First-principles data

According to r2SCAN+U, Ta$_2$WO$_6$ (No. 136) has a hole eff. mass (ab plane) of 1.1 m_0 and a c-axis hole effective mass of 4.8 m_0.
According to r2SCAN+rVV10, TlSrSmBr$_6$ (No. 163) has a hole eff. mass (ab plane) of 0.78 m_0 and a c-axis hole effective mass of 0.89 m_0.
According to r²SCAN, AgMoTeO$_6$ (No. 163) has a hole eff. mass (ab plane) of 1.5 m_0.
At the r2SCAN+rVV10 level, K2Sc2ZrS6 (C2/m) shows an a-axis hole effective mass of 0.46 m_0, an effective hole mass parallel to b of 0.47 m_0 and a m$_h$* (⊥ ab plane) of 17 m_0.
According to r²SCAN, Ba$_3$Lu$_4$O$_9$ (No. 155) has a hole eff. mass (ab plane) of 6.0 m_0 and a c-axis hole effective mass of 1.7 m_0.
According to r2SCAN+rVV10, C8H6N2O5W (P-1) has an effective hole mass along a direction 7° from the a axis of 17 m_0 and a m$_h$* (11° from b*) of 44 m_0.
At the r²SCAN level, Y3Ag3TeS8 (R-3m) shows a hole eff. mass (ab plane) of 0.63 m_0 and a c-axis hole effective mass of 0.61 m_0.
At the r2SCAN+rVV10 level, rhombohedral AgTlNa2Cl6 (R3) shows a hole eff. mass (ab plane) of 2.7 m_0 and a c-axis hole effective mass of 1.6 m_0.
At the r2SCAN+rVV10 level, ScAgPo$_2$ (No. 164) shows a hole eff. mass (ab plane) of 0.15 m_0 and a c-axis hole effective mass of 0.63 m_0.
According to r2SCAN+rVV10, C$_{12}$H$_{10}$Cl$_2$N$_6$S$_2$Zn (No. 15) has an effective hole mass parallel to b of 1.5 m_0, a hole effective mass at 13° from the c axis of 18 m_0 and a m$_h$* (13° from a*) of 37 m_0.
According to r2SCAN+U, FeAs2O6 (C2/m) has an effective hole mass parallel to b of 6.7 m_0 and an a-axis hole effective mass of 9.2 m_0.
At the r2SCAN+rVV10 level, NaTlSr2Cl6 (R3) shows a hole eff. mass (ab plane) of 7.3 m_0 and a c-axis hole effective mass of 3.8 m_0.
At the r²SCAN level, GdInTeO$_6$ (No. 149) shows a hole eff. mass (ab plane) of 7.6 m_0 and a c-axis hole effective mass of 5.8 m_0.
In the lab, MoSe2 (P63/mmc) shows a hole mass of 0.6 m_e (monolayer, 80 K, micro-ARPES). At the r2SCAN+rVV10 level, 2H-molybdenum diselenide (No. 194) shows a hole eff. mass (ab plane) of 0.84 m_0 and a c-axis hole effective mass of 1.2 m_0.
At the r²SCAN level, Hg3HfSe2F6 (P-3m1) shows a hole eff. mass (ab plane) of 3.2 m_0 and a c-axis hole effective mass of 3.2 m_0.
At the r²SCAN level, RbHoO$_2$ (No. 166) shows a hole eff. mass (ab plane) of 1.8 m_0 and a c-axis hole effective mass of 3.4 m_0.